First-principles data

tetragonal La2CuAu3Ga4 (P-4m2) by DFT-r2SCAN → interband ε2 (0.5 eV) 63, interband ε2 (0.75 eV) 37, interband ε2 (1 eV) 29, interband ε2 (1.25 eV) 23, interband ε2 (1.5 eV) 20, interband ε2 (2 eV) 17
C8H7ClFNO (Cc) by DFT-HSE06 → calculated least direct gap 4.64 eV, calculated band gap with spin-orbit coupling 4.63 eV
trigonal Co3Ag2Cu3 (P3m1) by DFT-PBEsol → density of states within about 0.2 eV of the Fermi level 0.624 states/eV per atom, spin polarisation near the Fermi level -48.41 %, shear modulus (Hill average) 58.87 GPa, Young's modulus (Hill average) 158.0 GPa, elastic constant C11 276.9 GPa, elastic constant C12 144.5 GPa
orthorhombic BiNO2F6 (Cmmm), at 3 GPa by HSE06+D3 → lowest optical phonon at the zone centre (negative if imaginary) -41.80 cm⁻¹
orthorhombic RhSe2 (Pnma) by DFT-PBEsol → phonon energy below which half of the resistivity at 77 K lies 13 meV
monoclinic Cu2Ag3In4 (C2/m) by DFT-r2SCAN → states at the Fermi level 0.29 per eV per atom
Na3GaF6 (P21/c), electrons by HSE06 with spin–orbit coupling → highest power factor over relaxation time (300 K) 3.2 ×10¹⁰ W/(m K² s), highest power factor over relaxation time (600 K) 8.8 ×10¹⁰ W/(m K² s), highest power factor over relaxation time (900 K) 16 ×10¹⁰ W/(m K² s)
cubic Pb2MnWO6 (Fm-3m) by r2SCAN+U (remark: has imaginary modes) → most imaginary phonon frequency -169 cm-1, highest phonon frequency 844 cm-1
Gd5O4(SeO3)2Br3 (C2/m) by DFT-r2SCAN → hole mass (along b) 4.5 m_e, hole mass (at 16° from a) 6.7 m_e, hole mass (at 16° from the normal to the ab plane) 15 m_e
orthorhombic SrCuScTe3(100) (Pnma) by DFT-r2SCAN → surface energy 0.41 J/m2
rhombohedral Rb5InPb8(10-11) (R-3m), top layer a half-occupied layer of Rb, then Rb and Pb by DFT-r2SCAN → surface energy 0.18 J/m2
ScCrTaO7 (P1) by r2SCAN+rVV10 → volume 12.8 Å³/atom
trigonal BiCoSeO6(10-10) (P-31c), top layer a half-occupied layer of Bi2O4, then CoSe by r2SCAN+U → surface energy 0.99 J/m2
tetragonal CeCdAsO (P4/nmm) by DFT-r2SCAN → shear modulus 35.6 GPa, Young's modulus 90.7 GPa, Poisson ratio 0.27, density 7.02 g/cm³, hydrostatic bulk modulus 65.8 GPa, universal anisotropy index 0.52
triclinic BaCr2(P2O7)2 (P-1) by r2SCAN+U → gap slope with pressure 65.9 meV/GPa, calculated gap slope with log volume -3.96 eV, calculated least direct gap slope with log volume -3.96 eV, log moment slope with log volume 0.02, hydrostatic bulk modulus 60.1 GPa
cubic Laves phase HoPt2 by BLYP → formation energy -1.14 eV/atom
α-quartz SiO2 (P3221), N on O's site next to interstitial Cu by DFT-r2SCAN → binding energy (positive if they attract) (N_O(0) + Cu_i(+2) → N_O–Cu_i(+2)) 0.96 eV, binding energy (positive if they attract) (N_O(0) + Cu_i(+1) → N_O–Cu_i(+1)) 1.58 eV, binding energy (positive if they attract) (N_O(-1) + Cu_i(+1) → N_O–Cu_i(0)) 2.32 eV
monoclinic CoNi (C2) by DFT-r2SCAN → magnetisation 1.41 T, spin polarisation at Fermi level -71 %; vs observed: CoNi (alloy, Fm-3m): saturation moment per atom 1.235 μB (magnetic induction)
monoclinic Ba2NbF8 (Cm) by DFT-r2SCAN → quadrupole coupling size (Nb) 131 MHz, highest NQR line (Nb) 20.6 MHz
orthorhombic BaSeF (Cmce) by DFT-r2SCAN → formation energy -2.89 eV/atom
Nb9Te2S3 (P21/m) by DFT-r2SCAN → plasma frequency 1.89 eV, rms Fermi velocity 2.36 ×10⁵ m/s, resistivity times mean free path 34.6 ×10⁻¹⁶ Ω m², lowest plasma frequency 1.44 eV, highest plasma frequency 2.18 eV, resistivity times mean free path along best axis 26.7 ×10⁻¹⁶ Ω m²
trigonal PdPt3Ag2 (P-3m1) by DFT-r2SCAN → reflectance (450 nm) 59 %, reflectance (550 nm) 65 %, reflectance (633 nm) 70 %, reflectance (650 nm) 71 %
monoclinic Ba2Rh2Sn3 (C2/m) by DFT-r2SCAN → field gradient Vzz (Ba) -17.9 ×10²¹ V/m², field gradient's asymmetry (Ba) 0.40, quadrupole coupling size (Ba) 102 MHz, highest NQR line (Ba) 52.3 MHz, field gradient Vzz (Rh) 3.80 ×10²¹ V/m², field gradient's asymmetry (Rh) 0.56
tetragonal CaPdF4 (I-4m2) by DFT-r2SCAN → volume 14.5 Å³/atom